Computed values

DFT (PBEsol) gives wurtzite AlN (space group P63mc) (+2% biaxial strain in the (0001) plane) a longitudinal sound velocity vl (polycrystalline) of 10.26 km s⁻¹, a transverse sound velocity vt of the polycrystalline aggregate of 6.050 km s⁻¹ and a Debye temperature from elastic wave velocities of 903.9 K. As measured, unstrained AlN (P63mc) has a Debye temperature of 966 K (single crystal, from elastic constants, average of measured single-crystal elastic constants). As measured, unstrained AlN (wurtzite, P63mc) has a longitudinal speed of sound of 10127 m/s and a transverse speed of sound of 6333 m/s.
DFT (r2SCAN) predicts that PdF4 (space group Fdd2) has a coherence fraction κC/(κP + κC) at 300 K from r2SCAN BTE calculations of 6 %, a κL,max/κL,min (r2SCAN, 300 K) of 1.9, a lattice thermal conductivity along the least conductive direction at 300 K (r2SCAN) of 2.74 W m⁻¹ K⁻¹, a r2SCAN average phonon linewidth-to-frequency ratio at 300 K of 2.3 %, a κL along the highest-κ direction at 300 K (r2SCAN, BTE) of 5.29 W m⁻¹ K⁻¹ and a Λ50 at 300 K (phonon BTE, r2SCAN) of 18.0 nm.
DFT (PBE) predicts that ZrTiGa (space group P63/mmc) has a volume of 18.4 Å³ per atom.
DFT (r2SCAN) predicts that Y4Th2HfO12 (space group P-1) has a theoretical direct band gap of 4.79 eV.
r2SCAN+U gives PbMnF6 (space group R-3m) a net magnetic moment μ of 0.00 μ_B/atom.
hybrid DFT (HSE06) gives GeSiF8 (space group P-43m) a theoretical direct band gap of 8.84 eV.
PET-OMAD-S (machine-learned potential) predicts that B4P3N (space group Cm) has a bulk modulus B0 of 189 GPa.
DFT (PBEsol) gives ThNiGeSi (space group Cmcm) (wavelength: 633, thickness: 10) a CIELAB chroma of 5, an integrated solar absorptance A_sol of an optically flat surface of 41 %, a light transmittance τv for a 10-nm-thick layer of 24 % and a hyperbolic bandwidth of 0.00 eV.
DFT (PBEsol) predicts that BaPdAs (space group P63/mmc) has a line resistivity at 8 nm linewidth and 300 K (square cross-section) of 38.1 μΩ cm.
DFT (r2SCAN) predicts that a (010) slab of Ti2CSi (space group Pmc21) (4.7 Å slab) has a workfunction of 4.45 eV.
DFT (PBEsol) gives HfTiGe2 (space group P4/mmm) a lowest zone-center optical phonon frequency (negative if imaginary) of 78.58 cm⁻¹, an e-ph resistivity at 300 K (I ∥ ab) of 43.25 μΩ cm, a c-axis electron-phonon resistivity at 300 K of 42.75 μΩ cm, a λep of 0.239 and an electronic mean free path at T = 300 K of 9.421 nm.
DFT (r2SCAN) predicts that Zr2TiGeO8 (space group Cmm2) has a net magnetic moment μ of 0.00 μ_B/atom.
DFT (r2SCAN) gives Ta3C2P (space group P63/mmc) a volume of 12.6 Å³ per atom.
DFT (PBE) predicts that SmRhTe (space group F-43m) has a ρ of 8.75 g/cc and a formation energy ΔEcp relative to the most competing phases of -57 meV atom⁻¹.
DFT (PBEsol) predicts that zinc-blende GaP (space group F-43m) (at 0.5 GPa) has a hole effective mass (harmonic mean over directions) of 0.207 m₀, a Hill shear modulus of 52.93 GPa, a modulus of elasticity (Hill average) of 132.0 GPa, an elastic stiffness constant C11 of 136.3 GPa and an elastic stiffness constant C12 of 62.07 GPa. In experiments on GaP (F-43m) at ambient pressure, the hole mass is 0.6 m_e (single value), the shear modulus is 56.5 GPa and the Young's modulus is 140 GPa. In experiments on GaP (cubic ZnS structure, F-43m) at ambient pressure, the C11 is 141.2 GPa. In experiments on GaP (zincblende, F-43m) at ambient pressure, the C12 is 63 GPa.
PBE+D3(BJ) gives Hf2ZrS6 (space group R-3) a volume of 21.7 Å³ per atom.